Experimental results

Experiment gives FeCl2 (CdCl2 type, R-3m, hexagonal axes, 9 atoms per cell, 298 K) a volume of the conventional unit cell of 197 Å³.
Experiment gives KTaO3 (cubic, Pm-3m, 5 atoms per cell) a volume of the conventional unit cell of 63 Å³.
Experiment gives LiMgSnPd (F-43m, 16 atoms per cell, diffraction) a volume of the conventional unit cell of 265 Å³.
Experiments find that C10H10Cl4N2O2Pu (P-1, 29 atoms per cell, 100 K, diffraction) has a volume of the conventional unit cell of 371 Å³.
Experiments find that Rb2CdSiO4 (C2221, Z = 16, diffraction) has a volume of the conventional unit cell of 2110 Å³.
Experiment gives Ni2P2O7 (P21/c, Z = 2, diffraction) a volume of the conventional unit cell of 236 Å³.
Experiments find that OsO2 (P42/mnm, 6 atoms per cell, diffraction) has a volume of the conventional unit cell of 64 Å³.
Experiments find that Ce2Co5B2 (P63/mmc, Z = 4, diffraction) has a volume of the conventional unit cell of 453 Å³.
Experiment gives MoOF4 (P21/c, 48 atoms per cell, diffraction) a volume of the conventional unit cell of 732 Å³.
Experiments find that GaNi3 (ordered Cu3Au type, Pm-3m, Z = 1) has a volume of the conventional unit cell of 46 Å³.
Experiments find that YPtAs (AlB2-derivative, P63/mmc, 12 atoms per cell) has a volume of the conventional unit cell of 237 Å³.
Experiments find that AuZn3 (cubic, Pm-3n, Z = 8) has a volume of the conventional unit cell of 494 Å³.
Experiment gives CdIn2Te4 (thiogallate, I-4, Z = 2) a volume of the conventional unit cell of 477 Å³.
Experiments find that C11H12S (P-1, 48 atoms per cell, 300 K, diffraction) has a volume of the conventional unit cell of 470 Å³.
Experiments find that Ar (β, hP2, P63/mmc, 2 atoms per cell, below 83.8 K) has a volume of the conventional unit cell of 75 Å³.
Experiment gives LiNbO3 (R-3, hexagonal axes, Z = 6, diffraction) a volume of the conventional unit cell of 338 Å³.